Computed values

## IrAl3 [Pm-3n]
PBE results
cell volume per atom: 15 A^3/atom

## pentatungsten trisilicide (W5Si3) [I4/mcm]
r2SCAN results
cell volume per atom: 14 A^3/atom

## LiTlHgSe2 [I-4m2]
r2SCAN results
cell volume per atom: 26 A^3/atom

## rutile germanium dioxide, ε_biax = +3% in the (001) plane
rigid-ion Morse (force field) results
cell volume per atom: 10 A^3/atom
measured: unstrained GeO2 (P42/mnm): volume 9.26 Å³/atom (diffraction)

## VMoOsB6 [P3m1], spin-paired calculation
r2SCAN results
cell volume per atom: 9 A^3/atom

## HfW3O8 [P3m1]
HSE06 results
cell volume per atom: 12 A^3/atom

## gamma-VH2 [Fm-3m], no spin
r2SCAN results
cell volume per atom: 6 A^3/atom
measured: VH2 (Fm-3m): volume 6.49 Å³/atom (diffraction)

## AsSBr [Ama2]
optB86b-vdW results
cell volume per atom: 30 A^3/atom

## Zn2SeTe [P-4m2], uniaxial strain ∥ [001]: +3%
Stillinger-Weber (force field) results
cell volume per atom: 26 A^3/atom

## SrLuCuFeO5 [P4mm]
r2SCAN+U results
cell volume per atom: 12 A^3/atom

## AgCuAl2 [Fm-3m]
PET-OMAD-S (machine-learned potential) results
cell volume per atom: 15 A^3/atom

## Mn3PN4 [I-42m]
r2SCAN results
cell volume per atom: 11 A^3/atom

## Sr2WO5 [Pnma]
r2SCAN results
cell volume per atom: 14 A^3/atom

## CdRuBr6 [P312]
r2SCAN+rVV10 results
cell volume per atom: 29 A^3/atom

## Ni2O2(OH) [C2/m]
r2SCAN+U results
cell volume per atom: 9 A^3/atom

## Y2GaSbO7 [Imma]
r2SCAN results
cell volume per atom: 12 A^3/atom